SrZnAl (C2/m) by DFT-r2SCAN (remark: metallic, and in good metals electrons carry most of the heat) -> bulk over shear modulus 1.61, longitudinal sound speed 4.25 km/s, transverse sound speed 2.48 km/s, mean sound speed 2.75 km/s, Debye temperature 282 K, minimum lattice thermal conductivity 0.61 W/(m K)
glassy TiO<sub>2</sub>-Al<sub>2</sub>O<sub>3</sub>-HfO<sub>2</sub> (molar ratio 49.1:17:33.9) by r2SCAN+rVV10 (remark: a learned potential made the glass) -> harmonic heat capacity (100 K) 0.164 J/(g K), harmonic heat capacity (150 K) 0.265 J/(g K), harmonic heat capacity (200 K) 0.349 J/(g K), harmonic heat capacity (250 K) 0.414 J/(g K), harmonic heat capacity (300 K) 0.463 J/(g K), harmonic heat capacity (400 K) 0.528 J/(g K)
La<sub>4</sub>HfN<sub>5</sub> (I4) by DFT-r2SCAN -> states at the Fermi level per eV per atom of its element (La 5d) 0.40, states at the Fermi level per eV per atom of its element (La 4f) 0.040, states at the Fermi level per eV per atom of its element (Hf 5d) 0.089, states at the Fermi level per eV per atom of its element (N 2p) 0.045
Ti3C2O (C2/m) by DFT-r2SCAN -> interband ε2 (3 eV) 10, interband ε2 (5 eV) 9.8
C21H15F2NO (P21) by r2SCAN+rVV10 -> field gradient Vzz (O) 17.2 ×10²¹ V/m², field gradient's asymmetry (O) 0.69, quadrupole coupling size (O) 10.7 MHz, highest NQR line (O) 2.97 MHz, field gradient Vzz (N) -9.95 ×10²¹ V/m², field gradient's asymmetry (N) 0.32
tin thiohypodiphosphate (Pc) by revPBE (remark: it relaxed far from the starting structure) -> volume 38.8 Å³/atom [observed: volume 22.86 Å³/atom (diffraction)]
Li2SnSTe2 (P3m1) by DFT (LDA) (remark: doubtful: it includes the strain energy of another functional's geometry) -> formation energy -0.62 eV/atom
RbTiO(PO4) (Pna21) by revPBE+D3 -> elastic constant C33 153 GPa, elastic constant C44 50.6 GPa, elastic constant C66 43.8 GPa
Co2Ni13 (P-1) by DFT-r2SCAN -> magnetic moment 0.87 μB/atom
K<sub>2</sub>PdP<sub>2</sub> (Cmcm) by r2SCAN+rVV10 shifted to the HSE06 gap -> refractive index at 589 nm (along a) 2.72, refractive index at 589 nm (along b) 3.66, refractive index at 589 nm (along c) 4.17
Ga<sub>3</sub>Al<sub>2</sub>P<sub>2</sub>Sb<sub>3</sub> (Cm), (010)-oriented surface, film thickness 8.3 Å by DFT-HSE06 -> surface electron affinity 3.85 eV
Ca2PtZn6 (P-3m1) by DFT-r2SCAN -> mean Bader charge (Ca) 1.37 e, mean Bader charge (Pt) -1.52 e, mean Bader charge (Zn) -0.20 e
alpha-osmium tetraphosphide, at T = 300 K by DFT-r2SCAN -> median free path (heat carriers) 170 nm, median speed (heat carriers) 3.9 km/s, median lifetime (heat carriers) 38 ps
Ti<sub>2</sub>MoSi<sub>2</sub> (P4/mbm) by PET-OMat-S (machine-learned potential) -> formation energy -0.73 eV/atom
Ta<sub>3</sub>Al<sub>2</sub>C (P4<sub>1</sub>32) by DFT-r2SCAN -> formation energy -0.53 eV/atom
NaSi<sub>3</sub>As<sub>3</sub> (Pbam) by r2SCAN shifted to the HSE06 gap -> refractive index at long wavelengths 2.98, electronic permittivity 8.91, refractive index at 589 nm 3.44, birefringence at long wavelengths 0.246, birefringence at 589 nm 0.313, onset of direct absorption at 1 per μm 2.26 eV
Bi<sub>2</sub>Cu<sub>2</sub>O<sub>2</sub>SeS (P4mm) by HSE06 with spin–orbit coupling -> undoped Seebeck coefficient with scattering by density of states (600 K) -665 μV/K, undoped Seebeck coefficient with scattering by density of states (900 K) -445 μV/K
Sr2PtPd3 (R-3m), neutral Pt vacancy, 24-atom cell, from the pure elements by PET-OMAD-S (machine-learned potential) -> formation energy 2.11 eV
KBaP (F-43m) by r2SCAN+D3(BJ) -> volume 36.4 Å³/atom
Cs<sub>3</sub>V<sub>2</sub>Br<sub>9</sub> (P6<sub>3</sub>/mmc) by r2SCAN+U+rVV10 -> energy above hull 0.0 meV/atom, density 4.44 g/cm³
Rb<sub>3</sub>Na<sub>2</sub>CuP<sub>2</sub> (P6<sub>3</sub>/mmc) by r2SCAN+rVV10 -> calculated least direct gap 0.68 eV
MnPd2F8 (C2/c) by r2SCAN+U -> elastic constant (C11) 92.6 GPa, elastic constant (C12) 20.4 GPa, elastic constant (C13) 43.6 GPa, elastic constant (C22) 19.0 GPa, elastic constant (C23) 10.8 GPa, elastic constant (C33) 114 GPa
Mg<sub>3</sub>CrN<sub>4</sub> (Pmn2<sub>1</sub>) by DFT-r2SCAN -> field gradient Vzz (Cr) 1.16 ×10²¹ V/m², field gradient's asymmetry (Cr) 0.53, quadrupole coupling size (Cr) 4.19 MHz, highest NQR line (Cr) 2.19 MHz
dysprosium iodate (P2<sub>1</sub>/c), Mg substitutional on Dy (MgDy) by r2SCAN with HSE06 band edges (remark: further charges may be stable; 4f levels left out) -> transition level above valence band (0/-1) 1.28 eV, transition level below conduction band (0/-1) 3.62 eV
pyrite-type magnesium fluoride, electron carriers by HSE06 with spin–orbit coupling -> Seebeck coefficient at 600 K (doping 1e+18 per cm³) -496 μV/K, Seebeck coefficient at 600 K (doping 1e+19 per cm³) -300 μV/K, Seebeck coefficient at 600 K (doping 1e+20 per cm³) -126 μV/K
La<sub>2</sub>H<sub>2</sub>Te<sub>2</sub>SeS (Pm) by DFT-r2SCAN (remark: doubtful) -> electron effective mass 1.37 m_e
Y<sub>3</sub>Pd<sub>5</sub>Cu<sub>2</sub> (P4/mbm) by DFT-r2SCAN -> mean Bader basin volume (Y) 15.1 Å³, mean Bader basin volume (Pd) 21.7 Å³, mean Bader basin volume (Cu) 13.2 Å³
YScO<sub>2</sub>Se (P2<sub>1</sub>/m), Mn substitutional on Sc (MnSc) by r2SCAN with HSE06 band edges -> transition level above valence band (+1/0) 0.05 eV, transition level below conduction band (+1/0) 3.20 eV, transition level above valence band (0/-1) 1.17 eV, transition level below conduction band (0/-1) 2.08 eV
glassy Ta<sub>2</sub>O<sub>5</sub>-SiO<sub>2</sub>-TeO<sub>2</sub> (molar ratio 47.1:44.1:8.8) by r2SCAN+rVV10 (remark: a learned potential made the glass) -> harmonic heat capacity (100 K) 0.144 J/(g K), harmonic heat capacity (150 K) 0.212 J/(g K), harmonic heat capacity (200 K) 0.266 J/(g K), harmonic heat capacity (250 K) 0.308 J/(g K), harmonic heat capacity (300 K) 0.342 J/(g K), harmonic heat capacity (400 K) 0.388 J/(g K)
Cd<sub>4</sub>SnS<sub>4</sub>Te (R3m) by DFT-r2SCAN -> lowest optical phonon at the zone centre (negative if imaginary) 41.71 cm⁻¹
Gd<sub>3</sub>CI<sub>3</sub> (P2<sub>1</sub>/m) by r2SCAN+rVV10 -> sizes of spin moments (with spin-orbit coupling, Gd) 7.00 μB, sizes of spin moments (with spin-orbit coupling, C) 0.16 μB
KNaP<sub>3</sub> (Fmmm) by r2SCAN with spin–orbit coupling -> r2SCAN gap with the coupling 0.67 eV